| Crystal | Symmetry | Functional | Remark | Result | experimental value |
|---|---|---|---|---|---|
| LiFe2NbO6 | R-3 | r2SCAN+U | - | maximum local magnetic moment 3.90 μ_B; saturation magnetic polarisation Js 0.00 T; magnetic energy difference ΔE = E_other − EFM (lowest-energy other order) -23.2 meV per magnetic atom | - |
| lithium manganese titanium oxide (LiMnTiO4) | C2/c | DFT (PBE) | - | maximum local magnetic moment 3.04 μ_B; saturation magnetic polarisation Js 0.00 T; magnetic energy difference ΔE = E_other − EFM (lowest-energy other order) -56 meV per magnetic atom | - |
| potassium copper manganese fluoride (K3Cu3MnF12) | P-1 | DFT (r2SCAN) | - | maximum local magnetic moment 3.28 μ_B; saturation magnetic polarisation Js 0.00 T; magnetic energy difference ΔE = E_other − EFM (lowest-energy other order) -4 meV per magnetic atom | - |
| scandium titanium aluminum germanide (Sc3Ti2AlGe2) | Cmcm | DFT (PBE) | - | maximum local magnetic moment 0.35 μ_B; saturation magnetic polarisation Js 0.09 T; magnitude of the spin polarization at the Fermi level 0.0 %; magnetic energy difference ΔE = E_other − EFM (lowest-energy other order) 1 meV per magnetic atom | - |
| CaFe2Se4 | Cccm | DFT (r2SCAN) | - | maximum local magnetic moment 3.40 μ_B; saturation magnetic polarisation Js 0.00 T | - |
| niobium manganese germanide (NbMnGe) | Pnma | DFT (r2SCAN) | the magnetic order is undecided | maximum local magnetic moment 2.79 μ_B; saturation magnetic polarisation Js 0.60 T; magnitude of the spin polarization at the Fermi level 11 %; magnetic energy difference ΔE = E_other − EFM (lowest-energy other order) 1 meV per magnetic atom | - |
| cobalt manganese oxide (CoMn3O4) | Pm | hybrid DFT (HSE06) | - | maximum local magnetic moment 4.02 μ_B; saturation magnetic polarisation Js 0.23 T; magnetic energy difference ΔE = E_other − EFM (lowest-energy other order) -145 meV per magnetic atom | - |
| Sc2Co3Si5 | Ibam | DFT (r2SCAN) | the magnetic order is undecided | maximum local magnetic moment 0.43 μ_B; saturation magnetic polarisation Js 0.04 T; magnitude of the spin polarization at the Fermi level 2 %; magnetic energy difference ΔE = E_other − EFM (lowest-energy other order) 2 meV per magnetic atom | - |
| calcium iron vanadium oxide (CaFeVO5) | C2/c | DFT (r2SCAN) | - | maximum local magnetic moment 3.65 μ_B; saturation magnetic polarisation Js 0.00 T; magnetic energy difference ΔE = E_other − EFM (lowest-energy other order) -231 meV per magnetic atom | - |
| uranium platinum silicide (UPt2Si2) | P4/nmm | DFT (r2SCAN) | - | maximum local magnetic moment 2.45 μ_B; saturation magnetic polarisation Js 0.00 T; magnitude of the spin polarization at the Fermi level 0.0 %; magnetic energy difference ΔE = E_other − EFM (lowest-energy other order) -83 meV per magnetic atom | ordered moment = 1.67 μB (for U) |
| lithium chromium oxide (LiCr2O4) | Pmn2_1 | r2SCAN+U | - | maximum local magnetic moment 2.19 μ_B; saturation magnetic polarisation Js 0.88 T; magnitude of the spin polarization at the Fermi level 100 %; magnetic energy difference ΔE = E_other − EFM (lowest-energy other order) 36 meV per magnetic atom | - |
| EuCN2 | Pnma | DFT (r2SCAN) | - | maximum local magnetic moment 6.74 μ_B; saturation magnetic polarisation Js 1.27 T; magnetic energy difference ΔE = E_other − EFM (lowest-energy other order) 5 meV per magnetic atom | - |
| cobalt manganese iron oxide (CoMnFe4O8) | C2/m | r2SCAN+U | - | maximum local magnetic moment 4.07 μ_B; saturation magnetic polarisation Js 0.62 T; magnetic energy difference ΔE = E_other − EFM (lowest-energy other order) -247 meV per magnetic atom | Co0.5Mn0.5Fe2O4 (Fd-3m): saturation moment per atom = 0.53 μB (nanostructure, 4.2 K, VSM to 12 T) |
| lithium silver iron oxide (LiAgFe2O4) | P-3m1 | r2SCAN+U | - | maximum local magnetic moment 4.00 μ_B; saturation magnetic polarisation Js 0.00 T; magnetic energy difference ΔE = E_other − EFM (lowest-energy other order) -4 meV per magnetic atom | - |
| potassium chromium sulfide (K2Cr5S8) | R-3m | DFT (PBE) | - | maximum local magnetic moment 3.58 μ_B; saturation magnetic polarisation Js 0.59 T; magnitude of the spin polarization at the Fermi level 100 %; magnetic energy difference ΔE = E_other − EFM (lowest-energy other order) 20 meV per magnetic atom | - |
| nickel aluminum oxide (Ni3Al2O8) | C2/m | r2SCAN+U | - | maximum local magnetic moment 1.49 μ_B; saturation magnetic polarisation Js 0.18 T; magnitude of the spin polarization at the Fermi level 100 %; magnetic energy difference ΔE = E_other − EFM (lowest-energy other order) 67.6 meV per magnetic atom | - |
| MgFe2O4 | R3m | r2SCAN+U | - | maximum local magnetic moment 3.97 μ_B; saturation magnetic polarisation Js 0.78 T; magnetic energy difference ΔE = E_other − EFM (lowest-energy other order) -128 meV per magnetic atom | MgFe2O4 (Fd-3m): saturation magnetisation = 0.145 T (298 K); MgFe2O4 (spinel, Fd-3m): ordered moment = 2.48 μB (for Fe, Fe3+ on octahedral B site, 14 mol% Mg on A sites, neutron diffraction) |
| magnesium iron boride (MgFe2B2) | I4/mmm | DFT (r2SCAN) | - | maximum local magnetic moment 1.78 μ_B; saturation magnetic polarisation Js 0.00 T; magnitude of the spin polarization at the Fermi level 0.0 %; magnetic energy difference ΔE = E_other − EFM (lowest-energy other order) -45 meV per magnetic atom | - |
| Mn3Pt5 | Im-3m | DFT (r2SCAN) | - | maximum local magnetic moment 4.03 μ_B; saturation magnetic polarisation Js 0.00 T; magnitude of the spin polarization at the Fermi level 0.0 %; magnetic energy difference ΔE = E_other − EFM (lowest-energy other order) -139.3 meV per magnetic atom | - |
| calcium nickel cobalt oxide (Ca2NiCoO6) | P2_1/c | DFT (r2SCAN) | the magnetic order is undecided | maximum local magnetic moment 0.92 μ_B; saturation magnetic polarisation Js 0.00 T; magnetic energy difference ΔE = E_other − EFM (lowest-energy other order) -2.8 meV per magnetic atom | - |
| copper manganese telluride (Cu2MnTe2) | P-4m2 | r2SCAN+rVV10 | - | maximum local magnetic moment 4.18 μ_B; saturation magnetic polarisation Js 0.00 T; magnetic energy difference ΔE = E_other − EFM (lowest-energy other order) -118 meV per magnetic atom | - |
| barium manganese bismuth arsenide (BaMnBiAs) | I4/mmm | DFT (r2SCAN) | - | maximum local magnetic moment 4.10 μ_B; saturation magnetic polarisation Js 0.00 T; magnitude of the spin polarization at the Fermi level 0.0 %; magnetic energy difference ΔE = E_other − EFM (lowest-energy other order) -329 meV per magnetic atom | - |
| strontium europium rhodium phosphide (SrEuRh4P4) | P4/mmm | DFT (r2SCAN) | - | maximum local magnetic moment 6.67 μ_B; saturation magnetic polarisation Js 0.00 T; magnitude of the spin polarization at the Fermi level 0.0 %; magnetic energy difference ΔE = E_other − EFM (lowest-energy other order) -2 meV per magnetic atom | - |
| intermetallic Y2In | P6_3/mmc | DFT (r2SCAN) | - | maximum local magnetic moment 0.35 μ_B | - |
| FeSb | P63/mmc | DFT (PBEsol) | - | maximum local magnetic moment 1.45 μ_B; saturation magnetic polarisation Js 0.00 T; magnitude of the spin polarization at the Fermi level 0.0 %; magnetic energy difference ΔE = E_other − EFM (lowest-energy other order) -41 meV per magnetic atom | - |
| VO2(M2) | C2/m | r2SCAN+U | the magnetic order is undecided | maximum local magnetic moment 0.85 μ_B; saturation magnetic polarisation Js 0.39 T; magnetic energy difference ΔE = E_other − EFM (lowest-energy other order) 0.0 meV per magnetic atom | - |
| MnFeO2(OH)2 | Fdd2 | DFT (r2SCAN) | - | maximum local magnetic moment 3.78 μ_B; saturation magnetic polarisation Js 0.00 T | - |
| GaCrSe2 | R-3m | DFT (r2SCAN) | the magnetic order is undecided | maximum local magnetic moment 3.11 μ_B; saturation magnetic polarisation Js 0.44 T; magnitude of the spin polarization at the Fermi level 86 %; magnetic energy difference ΔE = E_other − EFM (lowest-energy other order) 0.0 meV per magnetic atom | - |
| vanadium oxide (VO) | Pmmn | DFT (PBE) | - | maximum local magnetic moment 1.72 μ_B; saturation magnetic polarisation Js 0.00 T; magnetic energy difference ΔE = E_other − EFM (lowest-energy other order) -480 meV per magnetic atom | - |
| KLaCrRuO6 | F-43m | DFT (r2SCAN) | - | maximum local magnetic moment 2.11 μ_B; saturation magnetic polarisation Js 0.00 T; magnetic energy difference ΔE = E_other − EFM (lowest-energy other order) -340 meV per magnetic atom | - |
| barium yttrium cobalt oxide (BaYCo2O5) | P4/mmm | DFT (PBE) | - | maximum local magnetic moment 1.72 μ_B; saturation magnetic polarisation Js 0.00 T; magnitude of the spin polarization at the Fermi level 0.0 %; magnetic energy difference ΔE = E_other − EFM (lowest-energy other order) -92 meV per magnetic atom | - |
| zinc manganese oxide (Zn2Mn3O8) | R-3m | DFT (r2SCAN) | - | maximum local magnetic moment 2.48 μ_B; saturation magnetic polarisation Js 0.00 T; magnetic energy difference ΔE = E_other − EFM (lowest-energy other order) -1 meV per magnetic atom | - |